Calculated properties

AgInS2 (AIS) (I41/amd, No. 141) by r2SCAN meta-GGA → bulk modulus 67 GPa [measured: AgInS2 (chalcopyrite, I-42d): bulk modulus 54.1 GPa]
CaAgGa4 (Cmcm, No. 63) by r2SCAN meta-GGA → bulk modulus 63 GPa
Ni9InSn2 (P4/mmm) by r2SCAN meta-GGA → bulk modulus 181 GPa
Rb2TiCl4Br2 (I4/mmm, No. 139) by GGA-PBEsol → bulk modulus 13 GPa
Au2In7Sn (P1, No. 1) by GGA-PBEsol → bulk modulus 56 GPa
α-BiBO (C2, No. 5) by LAK, Reuss's bound, as under hydrostatic pressure → bulk modulus 34 GPa [measured: bulk modulus 38 GPa (high-pressure powder XRD)]
CrPd2Cu (P4/mmm, No. 123) by r2SCAN meta-GGA → bulk modulus 159 GPa
Hg4STe3 (R3m) by PET-OMat-S (machine-learned potential) → bulk modulus 35 GPa
Sr2ScWO6 (R-3, No. 148) by r2SCAN+U → bulk modulus 166 GPa
Mn3Pt2 (P4/mmm, No. 123) by r2SCAN meta-GGA (remark: not the ground state; doubtful) → bulk modulus 147 GPa
AgAlTe2 (P-4m2) by DFT-LDA → bulk modulus 56 GPa
V3GaC2 (P63/mmc, No. 194) by r2SCAN meta-GGA → bulk modulus 215 GPa